First-principles data

When Cs3Pb2Cl7 (space group I4/mmm) is calculated with r2SCAN+rVV10 shifted to the HSE06 gap, the refractive index at long wavelengths is 1.84, the electronic permittivity is 3.39, the refractive index at 589 nm is 1.92, the birefringence at long wavelengths is 0.025, the birefringence at 589 nm is 0.050 and the Abbe number is 13.
When Nb2MoO8 (niobium molybdenum oxide) (space group No. 12) is calculated with vdW-DF3-opt1, the density of states within about 0.4 eV of the Fermi level is 0.174 states/eV per atom.
We ran SG4 on intermetallic NbAu (space group No. 67) and found that its volume is 17.1 Å³ per atom.
We ran r2SCAN+rVV10 on Fm-3m ZrB12(100) on I41md NbP(001) and found that its shortest distance across is 2.15 Å and its contact potential is 0.671 eV.
When electrons in SrZr2F10 (space group C2/c) is calculated with HSE06+SOC, the Seebeck coefficient at 600 K (doping 1e+18 per cm³) is -737 μV/K, the Seebeck coefficient at 600 K (doping 1e+19 per cm³) is -539 μV/K, the Seebeck coefficient at 600 K (doping 1e+20 per cm³) is -341 μV/K and the Seebeck coefficient at 600 K (doping 1e+21 per cm³) is -149 μV/K.
When graţianite (Bi2MnS4) is calculated with r²SCAN, the elastic constant (C44) is 1.7 GPa, the elastic constant (C55) is 25.0 GPa, the elastic constant (C66) is 32.3 GPa, the elastic constant (C15) is -2.6 GPa, the elastic constant (C25) is 1.6 GPa and the elastic constant (C35) is 0.4 GPa.
When Mg2VO3 (magnesium vanadium oxide) (space group No. 71) is calculated with r2SCAN+U, the bulk over shear modulus is 1.37, the longitudinal sound speed is 8.94 km/s, the transverse sound speed is 5.44 km/s, the mean sound speed is 6.01 km/s, the Debye temperature is 843 K and the minimum lattice thermal conductivity is 2.4 W/(m K).
We ran r²SCAN on intermetallic Sr5Ag3 (space group No. 140) and found that its daylight through a 10 nm film is 52 %, its width of hyperbolic range is 0.00 eV and its mean interband ε2 from 800 to 2500 nm is 35.
We ran HSE06+SOC on ZnInPS (space group No. 160) and found that its undoped Seebeck coefficient with scattering by density of states (900 K) is -916 μV/K.
We ran r2SCAN+rVV10 on Cs2YScSe4 (cesium yttrium scandium selenide) (space group No. 164) and found that its field gradient Vzz (Sc) is 0.83 ×10²¹ V/m², its field gradient's asymmetry (Sc) is 0.00, its quadrupole coupling size (Sc) is 4.40 MHz and its highest NQR line (Sc) is 0.943 MHz.
We ran r2SCAN+rVV10 on La3ZnAlSe7 (lanthanum zinc aluminum selenide) (space group No. 173) and found that its mean electron mass is 1.00 electron masses.
We ran r2SCAN+U+rVV10 on CH10Cl3MnNO2 (space group No. 14) and found that its gap slope with pressure is 87.0 meV/GPa, its theoretical gap slope with log volume is -1.68 eV, its theoretical least direct gap slope with log volume is -1.70 eV, its log moment slope with log volume is 0.01 and its hydrostatic bulk modulus is 19.3 GPa.
We ran r2SCAN+SOC on Hg3TeSe2 (space group No. 9) (remark: The undoped crystal's own electrons and holes change the coefficient by 10 μV/K or more up to 10¹⁹ per cm³ at 300 K, up to 10²⁰ at 600 K and up to 10²⁰ at 900 K, and the second set's often at heavier doping and lower temperature too. Those values, of which some even have their sign reversed, hang on the gap, and on giving electrons and holes the same relaxation time. r2SCAN can close a real gap. HSE06 gives these bands a gap of 0.01 eV) and found that its undoped Seebeck coefficient with scattering by density of states (300 K) is -109 μV/K, its undoped Seebeck coefficient with scattering by density of states (600 K) is -94 μV/K and its undoped Seebeck coefficient with scattering by density of states (900 K) is -83 μV/K.
When the F_O defect in celsian-type BaAl2Ge2O8 (Wyckoff site 8f, x = 0.05, y = 0.12, z = 0.99, optimal growth conditions for forming this defect) is calculated with r2SCAN with HSE06 band edges, the formation energy with Fermi level in mid gap is 0.85 eV.
We ran r²SCAN on La2Cu2SnGe (lanthanum copper tin germanide) (space group No. 187) and found that its plasma frequency is 2.02 eV, its rms Fermi velocity is 4.10 ×10⁵ m/s, its resistivity times mean free path is 56.4 ×10⁻¹⁶ Ω m², its lowest plasma frequency is 0.83 eV, its highest plasma frequency is 2.41 eV and its resistivity times mean free path along best axis is 41.7 ×10⁻¹⁶ Ω m².
We ran r2SCAN with HSE06 band edges on N vacancy in CdGeN2 (space group I-42d) (in equilibrium with the phases into which the crystal would decompose) and found that its formation energy with Fermi level in mid gap is 1.36 eV.
When the As_C defect in CsAgC2 (cesium silver carbide) (space group No. 131) (sublattice concentration 1/16) is calculated with r²SCAN, the net spin moment of the cell is 1 μB and the largest spin moment on one atom is 0.318 μB.
We ran r²SCAN on a dilute Sr dopant in intermetallic Pt7Cu (space group No. 225) (remark: it replaces Cu; with a chemical potential of -0.66 eV for the replaced atom) and found that its heat of solution from its element is -1.11 eV.
We ran r2SCAN+rVV10 on ZnMnTeSe (space group No. 160) and found that its elastic constant (C11) is 86.5 GPa, its elastic constant (C12) is 41.0 GPa, its elastic constant (C13) is 34.4 GPa, its elastic constant (C33) is 84.0 GPa, its elastic constant (C44) is 15.9 GPa and its elastic constant (C14) is -6.6 GPa.
We ran r²SCAN on LaYSbC2 (space group I4mm) and found that its volume is 21.5 Å³ per atom.
We ran HSE06+SOC on electrons in Ba2Ca2P2Se (space group I4/mmm) and found that its highest power factor over relaxation time (300 K) is 3.3 ×10¹⁰ W/(m K² s), its highest power factor over relaxation time (600 K) is 9.0 ×10¹⁰ W/(m K² s) and its highest power factor over relaxation time (900 K) is 15 ×10¹⁰ W/(m K² s).
We ran r²SCAN on intermetallic Y3Pd2Ga4 (space group No. 12) and found that its interband ε2 (0.5 eV) is 52, its interband ε2 (0.75 eV) is 44, its interband ε2 (1 eV) is 37, its interband ε2 (1.25 eV) is 30, its interband ε2 (1.5 eV) is 24 and its interband ε2 (2 eV) is 14.
We ran r²SCAN on intermetallic Ca2PdCu (space group No. 225) and found that its electrons per atom (filled shells, Pd 4d) is 9.7, its band centre from the Fermi level (filled shells, Pd 4d) is -2.92 eV, its electrons per atom (filled shells, Cu 3d) is 9.9 and its band centre from the Fermi level (filled shells, Cu 3d) is -2.92 eV.
We ran r²SCAN on K2Be5As4 (potassium beryllium arsenide) (space group No. 63) and found that its electron mass (along c) is 0.39 m_e, its electron mass (along b) is 0.45 m_e and its electron mass (along a) is 0.64 m_e.
When NH4Sn(HPO4)F (space group No. 62) is calculated with r2SCAN+rVV10, the volume is 10.0 Å³ per atom. When it is measured, the volume is 10.47 Å³/atom (diffraction).
We ran AMSET (on r2SCAN's bands) on Zr3SnO8 (space group P-43m) and found that its mobility of electrons in the photodiode is 6.5 cm²/(V s) and its mobility of holes in the photodiode is 2.5 cm²/(V s).
When taaffeite (Mg3BeAl8O16) is calculated with r²SCAN, the mean on site force constant (Mg) is 219 N/m, the mean on site force constant (Be) is 273 N/m, the mean on site force constant (Al) is 353 N/m and the mean on site force constant (O) is 287 N/m.
We ran r²SCAN on MgV3O9 (space group C2/c) and found that its elastic constant (C46) is 0.8 GPa.
When CoGeSe (space group P21) is calculated with r²SCAN, the hole mass (at 14° from the normal to the bc plane) is 0.81 m_e, the hole mass (along b) is 1.2 m_e and the hole mass (at 14° from c) is 2.0 m_e.
We ran r²SCAN on Y3IrO6 (yttrium iridium oxide) (space group No. 148) and found that its mean Bader charge (Y) is 2.21 e, its mean Bader charge (Ir) is 1.33 e and its mean Bader charge (O) is -1.33 e.
When amorphous Y2O3-ZrO2-SiO2-HfO2 (26.9 mol% ZrO2, 13.4 mol% SiO2 and 10.4 mol% HfO2, balance Y2O3) is calculated with r2SCAN+rVV10 (remark: a learned potential made the glass), the density is 5.30 g/cm³.
We ran PET-OMat-S (machine-learned potential) on Sn3Ge3Si2 (space group Pmm2) and found that its energy of formation is 0.11 eV per atom.